DFT results

- Ba3HgTa2O9 (P-3m1): r²SCANh theoretical band gap 4.52 eV
- hexagonal Li3P (P63/mmc): GW (G0W0 from PBE) theoretical band gap 1.53 eV
- BiScTe3 (C2/m): HSE theoretical band gap 0.85 eV
- monoclinic KNa2BaH5 (C2, #5): HSE theoretical band gap 4.00 eV
- monoclinic Mn2Pt3(CN)6 (C2/m, #12): r²SCAN theoretical band gap 0.00 eV
- Sc2MgGa2 (P4/mbm): GGA-PBE theoretical band gap 0.00 eV
- sphalerite (ZnS), +1.5% [111] uniaxial strain, lateral dimensions fixed: GW (G0W0 from PBE) theoretical band gap 3.28 eV; vs observed: unstrained ZnS (β, F-43m): band gap 3.6 eV (0 K)
- trigonal ScGaAlN3 (P3m1, #156), lattice fixed to that of ScInAlN3: HSEsol theoretical band gap 2.50 eV
- NiIrZnGa (F-43m): r²SCAN theoretical band gap 0.00 eV
- trigonal Ru2IrNi (P3m1, #156): GGA-PBEsol theoretical band gap 0.00 eV
- rhombohedral InGaN2 (R-3m, #166): HSE06@PBE theoretical band gap 1.54 eV; vs observed: In0.5Ga0.5N (alloy, wurtzite, P63mc): band gap 1.75 eV (film, 295 K, optical absorption)
- tetragonal BaC2 (I4/mmm, #139): r²SCAN theoretical band gap 1.93 eV